Simulation summary

crystal & symmetry & system & functional & remark & result & experiment \\
\hline
Fr$_{2}$CsH$_{3}$ & P-3m1 & element: H & PBEsol, harmonic & - & ω$_{upper}$/ω$_{lower}$ for the first phonon band gap (PBEsol, 1 if none) 4.03; ZPE (PBEsol) 47.0 meV atom⁻¹; S$_{vib}$ (298 K, PBEsol) 225.0 J/(mol K); normalized first moment of the H partial phonon DOS (PBEsol) 458 1/cm; PBEsol average force constant of hydrogen 13 N/m & - \\
Nd$_{2}$Ir$_{2}$O$_{7}$ & Fd-3m & - & PBEsol, harmonic & - & ω$_{upper}$/ω$_{lower}$ for the first phonon band gap (PBEsol, 1 if none) 1; ZPE (PBEsol) 63.7 meV atom⁻¹; S$_{vib}$ (298 K, PBEsol) 230 J/(mol K) & - \\
Au$_{3}$Cd$_{5}$ & I4/mcm & element: Au & PBEsol, harmonic & - & ω$_{upper}$/ω$_{lower}$ for the first phonon band gap (PBEsol, 1 if none) 1; ZPE (PBEsol) 16.9 meV atom⁻¹; S$_{vib}$ (298 K, PBEsol) 392.0 J/(mol K); normalized first moment of the Au partial phonon DOS (PBEsol) 79 1/cm; PBEsol average force constant of gold 94 N/m; DFT-PBEsol per-axis ⟨u²⟩^(1/2) of Au at T = 0 K 0.03896 Å & - \\
rock-salt ThSe & - & - & PBEsol, harmonic & - & ω$_{upper}$/ω$_{lower}$ for the first phonon band gap (PBEsol, 1 if none) 1.93; ZPE (PBEsol) 24.6 meV atom⁻¹; S$_{vib}$ (298 K, PBEsol) 81.0 J/(mol K) & - \\
BaMgTe$_{2}$ & Pnma & element: Te & PBEsol, harmonic & - & ω$_{upper}$/ω$_{lower}$ for the first phonon band gap (PBEsol, 1 if none) 1.13; ZPE (PBEsol) 20.1 meV atom⁻¹; S$_{vib}$ (298 K, PBEsol) 181.6 J/(mol K); normalized first moment of the Te partial phonon DOS (PBEsol) 85 1/cm; PBEsol average force constant of tellurium 65 N/m; DFT-PBEsol per-axis ⟨u²⟩^(1/2) of Te at T = 0 K 0.0432 Å & - \\
Nd$_{2}$Co$_{3}$Al$_{9}$ & Cmcm & - & PBEsol, harmonic & - & ω$_{upper}$/ω$_{lower}$ for the first phonon band gap (PBEsol, 1 if none) 1; ZPE (PBEsol) 43.2 meV atom⁻¹; S$_{vib}$ (298 K, PBEsol) 357 J/(mol K) & - \\
CuAu-I-type Ga$_{2}$SbAs & - & element: Sb & PBEsol, harmonic & - & ω$_{upper}$/ω$_{lower}$ for the first phonon band gap (PBEsol, 1 if none) 1; ZPE (PBEsol) 29.2 meV atom⁻¹; S$_{vib}$ (298 K, PBEsol) 145.2 J/(mol K); normalized first moment of the Sb partial phonon DOS (PBEsol) 131 1/cm; PBEsol average force constant of antimony 160 N/m; DFT-PBEsol per-axis ⟨u²⟩^(1/2) of Sb at T = 0 K 0.0387 Å & - \\
LaTiSbO6 & P312 & - & PBEsol, harmonic & - & ω$_{upper}$/ω$_{lower}$ for the first phonon band gap (PBEsol, 1 if none) 1.05; ZPE (PBEsol) 65.2 meV atom⁻¹; S$_{vib}$ (298 K, PBEsol) 182.7 J/(mol K) & - \\
NaPtIr$_{2}$O$_{6}$ & Cmmm & - & PBEsol, harmonic & - & ω$_{upper}$/ω$_{lower}$ for the first phonon band gap (PBEsol, 1 if none) 1.06; ZPE (PBEsol) 69.9 meV atom⁻¹; S$_{vib}$ (298 K, PBEsol) 191 J/(mol K) & - \\
Zr$_{3}$Ti$_{2}$Si$_{3}$ & P6$_{3}$/mcm & - & PBEsol, harmonic & - & ω$_{upper}$/ω$_{lower}$ for the first phonon band gap (PBEsol, 1 if none) 1; ZPE (PBEsol) 44.3 meV atom⁻¹; S$_{vib}$ (298 K, PBEsol) 198.4 J/(mol K) & - \\
Fe3CoSi4 & P3 & - & PBEsol, harmonic & - & ω$_{upper}$/ω$_{lower}$ for the first phonon band gap (PBEsol, 1 if none) 1.02; ZPE (PBEsol) 55.7 meV atom⁻¹; S$_{vib}$ (298 K, PBEsol) 155.2 J/(mol K) & - \\
Zr$_{4}$Pt$_{2}$N & Fd-3m & element: Pt & PBEsol, harmonic & - & ω$_{upper}$/ω$_{lower}$ for the first phonon band gap (PBEsol, 1 if none) 1.68; ZPE (PBEsol) 35.3 meV atom⁻¹; S$_{vib}$ (298 K, PBEsol) 231.0 J/(mol K); normalized first moment of the Pt partial phonon DOS (PBEsol) 94 1/cm; PBEsol average force constant of platinum 118 N/m; DFT-PBEsol per-axis ⟨u²⟩^(1/2) of Pt at T = 0 K 0.03379 Å & - \\
hcp Fe & P63/mmc & - & PBEsol, harmonic & relaxed again to a c axis 13% shorter than its try's & ω$_{upper}$/ω$_{lower}$ for the first phonon band gap (PBEsol, 1 if none) 1; ZPE (PBEsol) 48.3 meV atom⁻¹; S$_{vib}$ (298 K, PBEsol) 21.6 J/(mol K) & Fe (Im-3m): standard entropy 27.3 J/(mol K) (298.15 K, evaluated compilation) \\
K2Ca7 & P-3m1 & - & PBEsol, harmonic & - & ω$_{upper}$/ω$_{lower}$ for the first phonon band gap (PBEsol, 1 if none) 1; ZPE (PBEsol) 18.5 meV atom⁻¹; S$_{vib}$ (298 K, PBEsol) 407.7 J/(mol K) & - \\
B2 NaF & - & - & PBEsol, harmonic & - & ω$_{upper}$/ω$_{lower}$ for the first phonon band gap (PBEsol, 1 if none) 1; ZPE (PBEsol) 36.3 meV atom⁻¹; S$_{vib}$ (298 K, PBEsol) 60.2 J/(mol K) & NaF (Fm-3m): standard entropy 51.21 J/(mol K) (298 K) \\
WB & Pnma & - & PBEsol, harmonic & - & ω$_{upper}$/ω$_{lower}$ for the first phonon band gap (PBEsol, 1 if none) 2.28; ZPE (PBEsol) 67.4 meV atom⁻¹; S$_{vib}$ (298 K, PBEsol) 42.4 J/(mol K) & WB (tetragonal, I41/amd): standard entropy 33.1 J/(mol K) (298 K) \\